Values from experiment

formula & method & cell volume V [Å³] \\
\hline
La2Ti2O7 (Pna21, 88 atoms per cell, diffraction) & experiment & 1115 \\
Cs2AgFeCl6 (Fm-3m, 40 atoms per cell, 295 K, powder X-ray diffraction) & experiment & 1083 \\
CeCO3F (bastnäsite, P-62c, Z = 6) & experiment & 434.2 \\
PrBRh3 (Pm-3m, Z = 1, diffraction) & experiment & 74.62 \\
AlFe (CsCl type, Pm-3m, Z = 1) & experiment & 24.46 \\
KCu4P3O12 (P-1, 40 atoms per cell, diffraction) & experiment & 474.1 \\
LiH (Fm-3m, Z = 4, diffraction) & experiment & 68.17 \\
TmCu2Ge2 (CeAl2Ga2 type, I4/mmm, Z = 2) & experiment & 164.4 \\